DFT results

Task: estimate the PET-MAD-S 1.6 (machine-learned potential) result for Au₃In [Pm3̄m] (remark: without LO-TO splitting).
Answer: highest zone-center phonon 127 cm-1

Task: estimate the r2SCAN+rVV10 shifted to the HSE06 gap result for C4N4S3 [Pbcn].
Answer: refractive index at long wavelengths 2.16, electronic permittivity 4.66, refractive index at 589 nm 2.31, birefringence at long wavelengths 0.670, birefringence at 589 nm 0.793 and Abbe number 9.1

Task: estimate the r2SCAN result for ZrPdIn [P6̄2m].
Answer: interband ε2 (3 eV) 14 and interband ε2 (5 eV) 11

Q: What does r2SCAN+rVV10 give for K₅EuTaP₄ [Cc]?
A: The electron density of states mass is 2.7 m_e, the effective density of conduction states at 300 K is 1.1e+20 per cm³, the distance to the next conduction band of its spin is 0.01 eV, the distance to the conduction bottom of the other spin is 0.03 eV, the hole density of states mass is 25 m_e and the effective density of valence states at 300 K is 3.1e+21 per cm³.

In experiments on Na3PS4 (P-421c), the band gap is 4.05 eV (powder, UV-vis diffuse reflectance).
Q: What does r2SCAN give for cubic Na₃PS₄?
A: The calculated band gap is 2.69 eV.

Task: estimate the r2SCAN+rVV10 result for Ga₈Te₇Se₅ [Pm].
Answer: bulk modulus 26 GPa

Task: estimate the r2SCAN+rVV10 result for NbO(N₂H₆)F₅·H₂O [Pnma].
Answer: distance to the next valence band 0.00 eV

Task: estimate the optB88-vdW result for Pb substituting for Bi in Pd9CuBi2 [P4/mmm] (1 in 4).
Answer: density of states within about 0.4 eV of the Fermi level 0.728 states/eV per atom

Task: estimate the HSE06 result for AsO2 [P-1].
Answer: calculated layer band gap 5.15 eV

Q: What does r2SCAN give for Mn₃FeO₈ [P6₃mc]?
A: The mean spins with what they induce (Mn) is 2.95 μB and the mean spins with what they induce (Fe) is 3.86 μB.

Task: estimate the r2SCAN result for Co₂B [I4/mcm].
Answer: vibrational free energy (50 K) 59 meV/atom, vibrational free energy (100 K) 58 meV/atom, vibrational free energy (200 K) 49 meV/atom, vibrational free energy (298 K) 33 meV/atom, vibrational free energy (600 K) -55 meV/atom and vibrational free energy (1000 K) -228 meV/atom

Q: What does r2SCAN+rVV10 with HSE06 band edges give for a Fm3̄m Pt(111) contact to I4₁/a NbO₂(101) (remark: this method failed a lab check: a barrier's change between two metals on one substrate)?
A: The electron barrier is 0.35 eV and the hole barrier is 1.17 eV.

Q: What does r2SCAN give for Zn₃(VO)₂(PO₄)₄ [Fmm2] (remark: has imaginary modes)?
A: The most imaginary phonon frequency is -38 cm-1, the highest phonon frequency is 1354 cm-1 and the highest longitudinal phonon frequency at gamma is 1354 cm-1.

Q: What does HSE06 give for Mn2ZrF8·6H2O [C2/c]?
A: The calculated least direct gap is 5.52 eV.

Task: estimate the r2SCAN result for NaIn [Fd-3m].
Answer: wavelength (dip in reflectance) 460 nm and reflectance (dip in reflectance) 67 %

Q: What does r2SCAN+rVV10 give for LiIn₂Br₃ [Pnma]?
A: The field gradient Vzz (Li) is 0.024 ×10²¹ V/m², the field gradient's asymmetry (Li) is 0.06, the quadrupole coupling size (Li) is 0.023 MHz and the highest NQR line (Li) is 0.012 MHz.

Task: estimate the r2SCAN+rVV10 result for RbKPb₂Sb₂ [P3m1].
Answer: distance to the next valence band 0.52 eV

Task: estimate the PET-MAD-S 1.6 (machine-learned potential) result for Sc₂SiTe [R3m].
Answer: lowest optical phonon at the zone centre (negative if imaginary) 130.5 cm⁻¹

Task: estimate the r2SCAN+rVV10 result for BaSrGaGeN [P2₁/m] (at T = 300 K).
Answer: median free path (heat carriers) 31 nm, median speed (heat carriers) 2.2 km/s and median lifetime (heat carriers) 13 ps

Task: estimate the r2SCAN result for HoPtGe₂ [Immm].
Answer: mean interband ε2 from 800 to 2500 nm 22

Task: estimate the r2SCAN with HSE06 band edges result for Ba on K's site in K2SrP4O12 [I-4] (in the growth that favours it most).
Answer: formation energy with Fermi level at valence band top (charge +1) -3.51 eV and formation energy with Fermi level at valence band top (charge -1) 7.94 eV

Q: What does r2SCAN+rVV10 give for RbMnSbSe₃ [Cmc2₁]?
A: The electrons per atom (filled shells, Sb 5p) is 2.4, the electrons per atom (filled shells, Se 4p) is 4.8 and the band centre from the valence band top (filled shells, Se 4p) is -2.60 eV.

Q: What does r2SCAN give for the (0 0 1) Ruddlesden–Popper NaPrTiO₄ surface (Na termination above O)?
A: The surface energy is 0.45 J/m2.

Q: What does r2SCAN+rVV10 give for the Fm3̄m Co(100)/P2₁/c ZnAs₂(100) interface (remark: this method failed a lab check: work of separation)?
A: The work of separation is 1.84 J/m².

Q: What does r2SCAN give for Sr₃AlGe₃ [C2/m]?
A: The plasma frequency is 1.51 eV, the rms Fermi velocity is 3.25 ×10⁵ m/s, the resistivity times mean free path is 74.2 ×10⁻¹⁶ Ω m², the lowest plasma frequency is 1.15 eV, the highest plasma frequency is 1.97 eV and the resistivity times mean free path along best axis is 45.4 ×10⁻¹⁶ Ω m².

Task: estimate the r2SCAN result for Sr₄ZnO₅ [Pca2₁].
Answer: formation energy -2.69 eV/atom

Experiment gives YIn (Pm-3m) a volume of 27.65 Å³/atom (diffraction).
Q: What does PBEsol give for YIn [R3̄m]?
A: The volume is 25.4 Å³/atom.

Task: estimate the MACE-MPA-0 (machine-learned potential) result for GdNiAl₄Ge₂ [R3̄m].
Answer: lowest optical phonon at the zone centre (negative if imaginary) 73.46 cm⁻¹

Task: estimate the RPBE result for chalcopyrite MnGeAs₂.
Answer: formation energy -0.02 eV/atom

Q: What does r2SCAN give for the (14-50) surface of Nb6Tc7Al [R-3]?
A: The work function is 4.52 eV.

Q: What does r2SCAN give for layered perovskite NaYTiO₄ [Pbcm]?
A: The distance to the next valence band is 0.04 eV.

In the lab, NaPN2 (I-42d) shows a volume of 10.78 Å³/atom (diffraction).
Q: What does GAM give for chalcopyrite NaPN₂?
A: The volume is 11.0 Å³/atom.